First-principles data

HgBe4Te5 in P21 was studied in HSEsol, where its magnetic moment equals 0.00 μ_B/atom. Within r²SCAN+rVV10, I4/mcm Mo5Si3(101) on P-6m2 WC(11-20) is found to have an ideal work of separation (W_sep) of 5.12 J/m^2, a closest atomic contact across the interface of 2.10 angstrom and a contact potential difference V_CPD of -0.340 eV. Within PBEsol+D3(BJ), AcScTeO6 in P312 is found to have a mean atomic volume of 14.3 Å3/atom. A neutral Nb vacancy in Ca7Ge2NbN9 in P21/m (Nb-rich) was studied in r2SCAN, where its E_f (unrelaxed) equals 13.29 eV and its change in net magnetic moment equals 1 Bohr magnetons. Mo1 Ti3 in Immm was studied in r2SCAN, where its incompressibility equals 135 GPa. Br12 Ca5 Sr1 in C2/m was studied in r²SCAN+rVV10, where its density-of-states mass md* for holes equals 1.4 mₑ, its NV (300 K) equals 4.3e+19 per cm³ and its VB1–VB2 splitting equals 0.33 eV. MnNi3Cu in C2 was studied in r2SCAN, where its ρλ along the worst axis equals 12.5 ×10⁻¹⁶ Ω m² and its transport spin polarisation equals 84 %. Ag1 Au1 Cd1 Ge1 Te4 in I-4 was studied in r2SCAN, where its theoretical density equals 6.494 g/cc, its mean nearest-neighbour distance equals 2.694 angstrom, its a-axis length equals 6.402 angstrom, its unit-cell edge length c equals 12.48 angstrom, its mean bond length at the Ag site for 4-fold coordination equals 2.808 angstrom and its mean bond length at the Au site for 4-fold coordination equals 2.725 angstrom. perovskite Ti3AlC was studied in HSEsol, where its mean density of states in a window of roughly ±0.2 eV centred on EF equals 0.413 states/eV per atom. the interface between VSi2 and 4H-SiC (0001) was studied in r2SCAN, where its interfacial energy equals 2.49 J/m^2. Nitrogen replacing oxygen neighboring carbon replacing oxygen in low quartz (SiO2) was studied in HSE06 (remark: C_O–N_O(+3) may not be converged; the host may rearrange around C_O–N_O(+3)), where its net magnetic moment of the defect with charge +3 equals 0 Bohr magnetons. Al2 In1 P3 in Imm2 (under an applied pressure of 4 GPa) was studied in r2SCAN (remark: without LO-TO splitting), where its maximum zone-center phonon frequency (no LO-TO splitting) equals 472 1/cm. amorphous Co–Fe–Nb (65 at.% Co, 22 at.% Fe and 13 at.% Nb) was studied in r2SCAN (remark: a learned potential made the glass), where its density (d) equals 8.630 g/cc, its mean coordination number equals 12.673, its average nearest-neighbor bond length equals 2.590 angstrom and its ΔEf equals 0.074 eV atom⁻¹. The inner-shell 1s electrons of O atoms in wolframite-type ScTaO4 in P2/c was studied in HSE06, where its binding energy relative to the valence band maximum equals 526.32 eV. Within r²SCAN + spin-orbit coupling, n-type conduction in C1 N2 Zn1 in R-3m is found to have an absolute Seebeck coefficient S(T = 300 K) at doping level N = 1e+18 cm⁻³ of -541 uV/K, an absolute Seebeck coefficient S(T = 300 K) at doping level N = 1e+19 cm⁻³ of -344 uV/K, an absolute Seebeck coefficient S(T = 300 K) at doping level N = 1e+20 cm⁻³ of -160 uV/K and an absolute Seebeck coefficient S(T = 300 K) at doping level N = 1e+21 cm⁻³ of -44 uV/K. Within r²SCAN+rVV10, antiperovskite Sr3PN in Pm-3m is found to have an incompressibility of 55 GPa. La1 Sc1 Sn1 in I4/mmm was studied in r2SCAN, where its La-site Vzz equals -0.44 ×10²¹ V/m², its η of the EFG at La equals 0.00, its magnitude of CQ(La) equals 2.22 MHz, its La NQR frequency ν_NQR (highest line) equals 0.475 MHz, its Sc-site Vzz equals 0.73 ×10²¹ V/m² and its η of the EFG at Sc equals 0.62. Within r2SCAN, the 189Os nuclear gamma resonance (NGR) spectrum of Fr5 O6 Os1 in C2/m is found to have an Os isomer shift relative to a ¹⁸⁹Ir source of -1.60 mm/s. Within r²SCAN+rVV10, CdBi2 in I4122 is found to have an ε″ (interband, 0.5 eV) of 9.1, an ε″ (interband, 0.75 eV) of 12, an ε″ (interband, 1 eV) of 16, an ε″ (interband, 1.25 eV) of 24, an ε″ (interband, 1.5 eV) of 47 and an ε″ (interband, 2 eV) of 41. U2AuSb4 in P-4m2 was studied in r²SCAN+rVV10, where its centroid of the occupied Sb 5s PDOS (EF = 0) equals -9.37 eV, its Sb 5p PDOS per atom integrated over occupied states equals 3.3 and its centroid of the occupied Sb 5p PDOS (EF = 0) equals -2.84 eV. Br8 In2 K1 Li1 in I-4m2 was studied in r²SCAN+rVV10, where its K-site Vzz equals 0.29 ×10²¹ V/m², its η of the EFG at K equals 0.00, its magnitude of CQ(K) equals 0.420 MHz, its K NQR frequency ν_NQR (highest line) equals 0.210 MHz, its Li-site Vzz equals -0.028 ×10²¹ V/m² and its η of the EFG at Li equals 0.00. When As4 Ge2 Sr3 (P21/c) is measured, the volume is 27.21 Å³/atom (diffraction). Within r2SCAN, As4 Ge2 Sr3 in P-1 is found to have a mean atomic volume of 27.5 Å3/atom. Within r²SCAN + spin-orbit coupling, Ca1 Cu1 La1 Se3 in Cmcm is found to have a valence-band split-off energy of 0.15 eV, a spin-orbit-induced spin splitting in the valence band of 0.00 meV, a spin-splitting coefficient αVB of 0.00 eV Å, a spin splitting ΔCB of 0.00 meV and a spin-splitting strength α in the conduction band of 0.00 eV Å. B2 Bi1 Ca2 Rh5 in P4/mbm was studied in r2SCAN, where its Fermi-level density of states equals 0.41 per eV per atom. Mg1 Te4 Zn3 in I-42m was studied in G0W0 from r²SCAN (with r²SCAN's spin-orbit coupling added), where its computed energy difference between the lowest direct and fundamental quasiparticle gaps (G₀W₀ including spin–orbit coupling) equals 0.00 eV. O6 Ru1 Sc1 Sr1 in P312 was studied in r2SCAN, where its Curie point equals 213 K, its magnetic transition temperature from mean-field theory (MFT) equals 323 K, its θCW equals 323 K and its energy span of the magnon dispersion equals 282 meV. Within r2SCAN, CsAgZrS3 in P21/m is found to have a computed bandgap energy of 1.16 eV. Cu3 Ni1 Y4 in P4/mmm was studied in PET-OMat-S (machine-learned potential), where its wavenumber of the lowest-lying optical phonon at the Brillouin zone centre (negative if imaginary) equals 48.78 1/cm. H1 K1 O7 Se2 V1 in P21/m was studied in r²SCAN+U, where its Néel temperature equals 2.8 K, its magnetic transition temperature from mean-field theory (MFT) equals 8.8 K, its θCW equals -6.1 K, its energy span of the magnon dispersion equals 5.3 meV and its maximum magnon velocity equals 3.1 km s⁻¹. Zr2AgNi3In2 in P-4m2 (-3% uniaxial strain along [001]) was studied in PBEsol, where its mean atomic volume equals 16.0 Å3/atom. Cr1 Hf5 in Cmmm (using the Ti5Cr cell parameters) was studied in r2SCAN, where its wavenumber of the lowest-lying optical phonon at the Brillouin zone centre (negative if imaginary) equals -84.86 1/cm. Cs2Ag2ZrS4 in P42/mcm was studied in r2SCAN, where its band gap Eg neglecting spin-orbit coupling (r2SCAN) equals 2.52 eV.